Simulation summary

Task: estimate the G0W0 with the Wannier-Mott model (from r²SCAN) result for Mg₃Si₂Te₆ (P3̄1c, no. 163) (remark: with the binding by the Wannier-Mott model).
Answer: calculated optical band gap (G0W0-BSE) 2.45 eV

Q: What does PBEsol+D3 give for In3GaTe2S2 (P3m1) (remark: doubtful: the gap is so narrow that the bands may be inverted)?
A: The hole conductivity effective mass (directional harmonic mean) is 0.386 m₀.

Task: estimate the r²SCAN result for ordered W₀.₅Mo₀.₅Pt (Pmm2, no. 25).
Answer: crystallographic density Dx 18.31 g/cm^3, atomisation energy per atom 6.54 eV atom⁻¹ and density of states at the Fermi level 0.65 per eV per atom

Q: What does PET-OMat, quasi-harmonic to first order (on a structure that the potential relaxed and DFT didn't) give for MgAl3 (Pm-3m)?
A: The MLIP-predicted CLTE at T = 300 K, averaged over the three axes is 25.8 10⁻⁶/K, the average Grüneisen parameter at 300 K from a machine-learning potential is 2.10, the αa(300 K) from a machine-learned interatomic potential is 25.8 10⁻⁶/K, the MLIP-predicted axial thermal expansion coefficient αb at 300 K is 25.8 10⁻⁶/K and the coefficient of linear thermal expansion parallel to c at 300 K (machine learning force field) is 25.8 10⁻⁶/K.

Q: What does PET-OMAD-S (machine-learned potential) give for TiN (Fm-3m) (on the lattice of TiC)?
A: The longitudinal sound speed in the polycrystalline material is 8.428 km/s, the transverse elastic wave velocity in the polycrystal is 5.102 km/s and the θD^el is 782.0 K.
As measured, unstrained TiN (Fm-3m) has a longitudinal speed of sound of 9.4 km/s (Brillouin scattering), a transverse speed of sound of 5.72 km/s (Brillouin scattering) and a Debye temperature of 650 K.

Task: estimate the PBEsol result for fcc palladium monohydride.
Answer: enthalpy of formation -0.2 eV atom⁻¹

Q: What does GFN1-xTB (tight binding) give for BN (Fmm2) (+1% biaxial strain in the (010) plane)?
A: The E(ε) − E(0) is 6.032 meV atom⁻¹ and the average in-plane stress (tensile positive) is 10.16 GPa.

Q: What does r²SCAN give for beta-dialuminium titanium pentaoxide (Cmcm, no. 63)?
A: The crystallographic density Dx is 3.72 g/cm^3, the decomposition energy (negative if stable) is 22 meV atom⁻¹ and the atomisation energy per atom is 6.55 eV atom⁻¹.
Measurements on it find a density of 3.73 g/cm³ (theoretical (X-ray) density).

Task: estimate the PBE result for CsLiIr₂Se₄ (P6₃/mmc, no. 194).
Answer: calculated bandgap 0.9 eV

Task: estimate the LDA result for MnCo₂ (P3̄m1, no. 164).
Answer: DOS at the Fermi level 1.528 states/eV per atom and mean carrier speed at the Fermi energy 2.952 10⁵ m/s

Task: estimate the LDA result for perovskite potassium metatantalate (external pressure of 6 GPa).
Answer: V/N 12 A^3/atom
Experiment gives KTaO3 (Pm-3m) at ambient pressure a volume of 12.69 Å³/atom (298 K, diffraction).

Task: estimate the r²SCAN+rVV10 result for BaAl3Ge (I4mm).
Answer: magnetic moment per atom 0.0 Bohr magnetons per atom

Q: What does HSE06@PBE give for 2H-SnS2 (P-3m1) (-0.8% biaxial strain in the (0001) plane)?
A: The calculated direct gap Eg,dir is 2.701 eV.
When unstrained SnS2 (CdI2 type, P-3m1) is measured, the smallest direct gap is 2.88 eV (single crystal, forbidden direct transitions, optical absorption).

Q: What does PBE give for ZrVC (R3m, no. 160)?
A: The V/N is 14 A^3/atom.

Q: What does PBEsol give for sodium indate (NaInO₂) (R3̄m, no. 166) (uniaxial strain ∥ [0001]: +1%)?
A: The E(ε) − E(0) is 0.401 meV atom⁻¹ and the axial stress under uniaxial loading (tensile positive) is 1.306 GPa.

Task: estimate the PBEsol result for Mo₂IrCu (P4mm, no. 99).
Answer: average DOS within approximately ±0.2 eV of the Fermi level 1.192 states/eV per atom and mean carrier speed at the Fermi energy 2.234 10⁵ m/s

Task: estimate the PBE result for bcc elemental sodium (ε_biax = -0.5% in the (110) plane).
Answer: average DOS within approximately ±0.2 eV of the Fermi level 0.456 states/eV per atom, mean carrier speed at the Fermi energy 10.75 10⁵ m/s, ħω_p (directional average) 6.041 eV and directionally averaged resistivity–mean free path product 13.96 10⁻¹⁶ Ω m²
Experiment gives unstrained Na (Im-3m) a plasma energy of 5.91 eV (from optical plasma edge, core polarisation neglected).

Task: estimate the PBEsol result for ordered Mg₀.₅Cd₀.₅Se (P3m1, no. 156) (same cell size and shape as MgZnSe₂).
Answer: conduction-band effective mass 0.14 m₀

Q: What does CHGNet 0.3.0 (machine-learned potential) give for caesium auride (CsAu) (Pm3̄m, no. 221) (external pressure of 1.5 GPa)?
A: The V/N is 38 A^3/atom.
Experimentally, CsAu (Pm-3m) at ambient pressure has a volume of 38.71 Å³/atom (diffraction).

Q: What does anisotropic Eliashberg theory in PBEsol give for NaAl₂Si₂ (P3̄m1, no. 164)?
A: The anisotropic Eliashberg Tc is 0.6 K.

Q: What does PBEsol give for BaMg₂Sb₂ (P3̄m1, no. 164)?
A: The min. optical phonon freq. at Γ (imag. as negative) is 69.81 cm^-1, the mean phonon thermal conductivity κph at a temperature of 300 K is 6.228 W/(m K), the κL perpendicular to c at 300 K is 6.403 W/(m K), the phonon thermal conductivity along the c-axis at 300 K is 5.876 W/(m K) and the direction-averaged lattice contribution to the thermal conductivity at 300 K with every element isotopically pure is 6.345 W/(m K).

Q: What does LDA give for ordered Mg₀.₂₅Cd₀.₇₅Se (P3m1, no. 156)?
A: The V/N is 27 A^3/atom.

Task: estimate the r²SCAN+rVV10 result for calcium perchlorate (Ca(ClO₄)₂) (I4̄m2, no. 119).
Answer: calculated bandgap 6.5 eV

Task: estimate the r²SCAN result for PbInS2 (R-3m).
Answer: V/N 24 A^3/atom

Q: What does HSE06 give for CsSn (P4₂/nmc, no. 137)?
A: The calculated minimum direct band gap is 1.67 eV.

Task: estimate the r²SCAN result for Th₃Pt₃Bi₄ (I4mm, no. 107).
Answer: V/N 27 A^3/atom

Task: estimate the r²SCAN result for La2NSeF (P3m1).
Answer: enthalpy of formation -2.7 eV atom⁻¹

Task: estimate the r²SCAN+rVV10 result for Li2SrNF (Cmcm).
Answer: static k value 10

Task: estimate the PET-MAD-S 1.6 (machine-learned potential) result for ordered Mg₀.₇₅Zn₀.₂₅O (P4/mmm, no. 123) (-2.4% biaxial (001) strain at constant perpendicular cell length).
Answer: E(ε) − E(0) 14.86 meV atom⁻¹ and average in-plane stress (tensile positive) -11.32 GPa

Task: estimate the r²SCAN+rVV10, from the Fermi surface result for Th2Pd2Se (I4/mmm).
Answer: average Drude plasma frequency 3.70 eV

Task: estimate the PBEsol result for MoGeC₂ (R3m, no. 160).
Answer: V/N 12 A^3/atom

Task: estimate the r²SCAN+rVV10 result for La₅ZrIn₂ (P4/mmm, no. 123).
Answer: crystallographic density Dx 7.00 g/cm^3, atomisation energy per atom 4.38 eV atom⁻¹ and density of states at the Fermi level 0.728 per eV per atom